Formula  Symmetry  Case  lab value  Theory  Remark  Result
Fm-3m Ag (110)/P-4m2 AlInP2 (100) [zincblende (110)] interface  -  -  -  r²SCAN+rVV10 with HSE06 band edges  this method failed a lab check: a barrier's change between two metals on one substrate  barrier height ΦBn 1.26 eV; barrier height ΦBp 0.927 eV
In6La2Sr  P6/mmm  -  -  r2SCAN  -  CIELAB lightness L* 79; color coordinate a* 1; color parameter b* 8; CIELAB chroma C* 8
In5Ga3As8  Pmm2  -  -  r²SCAN+D3(BJ)  -  calculated smallest valence-to-conduction band gap at the same k-point 0.169 eV
Re3S4Cl  P2_1/c  -  -  r2SCAN  -  electron effective mass for density of states calculations 2.8 mₑ; effective density of states for electrons at T = 300 K 1.2e+20 cm^-3; energy offset of the second conduction band from the first 0.03 eV; hole eff. mass 6.3 mₑ; hole DOS mass mdh 9.4 mₑ; valence band effective density of states Nv at 300 K 7.2e+20 cm^-3
In2Au3Pd2  C2/m  -  -  r2SCAN  -  In 5p orbital occupancy per atom 2.2; centroid of the occupied In 5p PDOS (EF = 0) -3.99 eV
Ga3Al2P3S3  Pmm2  -  -  r2SCAN  -  aluminum electric field gradient (Vzz) -2.13 ×10²¹ V/m²; EFG asymmetry (Al) 0.03; size of the Al NMR quadrupolar coupling CQ 7.54 MHz; highest zero-field quadrupole resonance frequency of the Al nuclei 2.26 MHz
Ga4ZnPt3Sr2  P-4m2  -  -  r2SCAN  -  strontium electric field gradient (Vzz) 2.81 ×10²¹ V/m²; EFG asymmetry (Sr) 0.36; size of the Sr NMR quadrupolar coupling CQ 20.7 MHz; highest zero-field quadrupole resonance frequency of the Sr nuclei 3.42 MHz; zinc electric field gradient (Vzz) 0.92 ×10²¹ V/m²; EFG asymmetry (Zn) 0.00
CsPO3  P2_1/c  -  formation enthalpy = -1241 kJ/mol (298.15 K, National Bureau of Standards evaluation)  r²SCAN+rVV10  -  ΔEf -2.50 eV/atom
NaCaRhCl6  P-31c  -  -  r²SCAN+rVV10  -  ΔEf -1.79 eV/atom
NiZrSi3  Cmmm  -  -  MS0  -  density of states N(E) averaged over approximately EF ± 0.2 eV 0.206 states/eV per atom
YB4  P4/mbm  -  -  r2SCAN  -  Drude plasma energy 3.4 eV; RMS Fermi speed 0.67 ×10⁶ m/s; spin-summed density of states at the Fermi energy 0.10 per eV per atom; electron–phonon coupling constant λ 0.23; transport EPC parameter 0.25; phonon energy ħω where cumulative λtr(ω) reaches λtr/2 41 meV
InAuSb2  Pmm2  -  -  LDA  doubtful: the cells may differ in a second way, such as a distortion that only some of them made, so their differences needn't come from the stated change  wavenumber of the lowest-lying optical phonon at the Brillouin zone centre (negative if imaginary) 40.57 cm^-1
TiLa3Sb5 (10-10) surface  P6_3/mcm  La-terminated, with Sb beneath  -  r²SCAN+rVV10  -  outward displacement of the outermost La atoms relative to the slab centre -0.24 Å
PrB4  P4/mbm  -  -  r2SCAN  -  CIELAB lightness L* 64; color coordinate a* 6; color parameter b* 1; CIELAB chroma C* 7
NbSe2Cl2  P-1  -  -  r²SCAN + SOC  The undoped crystal's own electrons and holes change the coefficient by 10 μV/K or more up to 10¹⁸ per cm³ at 900 K, and the second set's often at heavier doping and lower temperature too. Those values hang on the gap, and on giving electrons and holes the same relaxation time. r2SCAN usually makes a gap too narrow. HSE06 gives these bands a gap of 1.87 eV  intrinsic charge-carrier density (ni, 600 K) 6.7e+15 cm^-3; intrinsic charge-carrier density (ni, 900 K) 5.3e+17 cm^-3
Sc3SiC  Pm-3m  arsenic at the silicon position (AsSi), 1 out of 7  -  LDA  -  density of states N(E) averaged over approximately EF ± 0.4 eV 0.471 states/eV per atom